DFT results

Crystal	Space group	Case	Theory	Remark	Result	measured
Li2ZrCl6	P-31c	-	r2SCAN with spin–orbit coupling	-	valence spin splitting 0.00 meV; valence spin splitting coefficient α 0.00 eV Å; conduction spin splitting 0.00 meV; conduction spin splitting coefficient α 0.00 eV Å	-
tetragonal BaMg$_4$Sn$_2$Si	P4/mmm	-	r²SCAN	without LO-TO splitting	top optical phonon 283 cm⁻¹	-
hexagonal ZrAuGa	P$\bar{6}$m2	-	r²SCAN	-	colour CIELAB (L*) 80; colour CIELAB (a*) -5; colour CIELAB (b*) 5; colour CIELAB (C*) 7	-
L12 Pt$_3$In	-	-	r2SCAN+rVV10	-	density 18.19 g/cm³; energy above competing phases -40 meV/atom; cohesive energy 5.69 eV/atom; states at Fermi level 0.76 per eV per atom	density = 18.33 g/cm³ (yixunite)
trigonal PtBr$_3$	P321	-	PET-OMAD-S (machine-learned potential)	-	volume 26.7 Å³ per atom	PtBr3 (R-3): volume = 27.06 Å³/atom (diffraction)
monoclinic Cs$_2$Rb$_3$KCl$_6$	C2/m	-	r2SCAN+rVV10	-	mean Bader basin volume (Cs) 38.7 Å³; mean Bader basin volume (Rb) 29.1 Å³; mean Bader basin volume (K) 23.3 Å³; mean Bader basin volume (Cl) 39.9 Å³	-
rhombohedral Ba$_3$(AsO$_4$)$_2$	R$\bar{3}$m	O self-interstitial (O$_\text{i}$)	r2SCAN with HSE06 band edges	further charges may be stable	unpaired electrons (charge +1) 1; unpaired electrons (charge 0) 0.00; unpaired electrons (charge -2) 0.00	-
monoclinic C$_4$H$_4$O$_4$N$_2$	P2$_1$/c	-	r2SCAN with spin–orbit coupling	-	valence spin splitting 0.00 meV; valence spin splitting coefficient α 0.00 eV Å; conduction spin splitting 0.00 meV; conduction spin splitting coefficient α 0.00 eV Å	-
trigonal Ge$_3$N$_4$	P31c	substitutional Mn impurity at the Ge site (Mn$_\text{Ge}$) (site 2 of 2), 1 in 12	MACE-MPA-0 (machine-learned potential)	-	substitution energy 0.82 eV	-
hexagonal TiAg$_2$	P6/mmm	-	r²SCAN	-	nearest neighbours (Ag–Ag) 2.69 Å; nearest neighbours (Ti–Ti) 2.70 Å	-
LaNiF5	C2/c	-	r2SCAN+U	-	hole mass (at 5° from a) 22 m_e; hole mass (along b) 47 m_e	-
cubic ScRh$_2$In	Fm$\bar{3}$m	-	r²SCAN	-	elastic constant (C11) 259 GPa; elastic constant (C12) 119 GPa; elastic constant (C44) 89.4 GPa	-
monoclinic BaIrCl$_6$	C2/c	-	HSE	-	calculated least direct gap 1.25 eV	-
tetragonal ordered Hf$_{0.5}$Zr$_{0.5}$Zn	P4/mmm	substitutional Nb impurity at the Zr site (Nb$_\text{Zr}$), 1 in 8	HSE	doubtful: it includes the strain energy of another functional's geometry	substitution energy 0.90 eV	-
rhombohedral NaScTe$_2$	R$\bar{3}$m	-	r2SCAN+rVV10	-	energy above hull 0.0 meV/atom; cohesive energy 4.00 eV/atom; density 4.72 g/cm³; formation energy with spin-orbit coupling -1.401 eV/atom	-
monoclinic C$_6$H$_{14}$ClNO	P2$_1$	-	HSE	-	calculated band gap 6.84 eV	-
hexagonal Zr$_4$AuGeC$_2$	P$\bar{6}$m2	-	r²SCAN	-	states at Fermi level with spin-orbit coupling 0.49 per eV per atom	-
triclinic Ba$_2$Cu$_7$(AsO$_4$)$_6$	P$\bar{1}$	at 600 K	r²SCAN	-	lattice thermal conductivity (a) 1.4 W/(m K); lattice thermal conductivity (b) 1.1 W/(m K); lattice thermal conductivity (c) 1.3 W/(m K)	-
monoclinic Cu$_2$Al$_2$Te$_3$Se	C2	-	r2SCAN+rVV10	-	mean phonon frequency (Cu) 123 cm-1; mean phonon frequency (Al) 289 cm-1; mean phonon frequency (Te) 119 cm-1; mean phonon frequency (Se) 155 cm-1	-
monoclinic Pd$_4$Cu$_3$Ge$_2$	C2/m	-	r²SCAN	-	elastic constant (C44) 64.6 GPa; elastic constant (C55) 44.3 GPa; elastic constant (C66) 76.8 GPa; elastic constant (C15) 22.4 GPa; elastic constant (C25) -15.6 GPa; elastic constant (C35) -13.8 GPa	-
rhombohedral Ba$_2$RhPt	R3m	-	r2SCAN+rVV10	-	resistivity times mean free path along worst axis 121 ×10⁻¹⁶ Ω m²; spin polarisation of current 44 %	-
hexagonal Mg$_4$IrPtGe$_2$	P$\bar{6}$m2	-	r²SCAN	-	mean interband ε2 from 800 to 2500 nm 17	-
orthorhombic Fr(O$_2$)$_4$	Immm	-	r²SCAN	-	effective density of valence states at 300 K 5.5e+20 per cm³; distance to the next valence band of its spin 1.88 eV; distance to the valence top of the other spin 0.50 eV	-
anti-CdCl2-type Cs$_2$O	-	-	r2SCAN+rVV10	-	energy of formation -1.20 eV per atom	formation enthalpy = -346 kJ/mol (hexagonal, 298 K)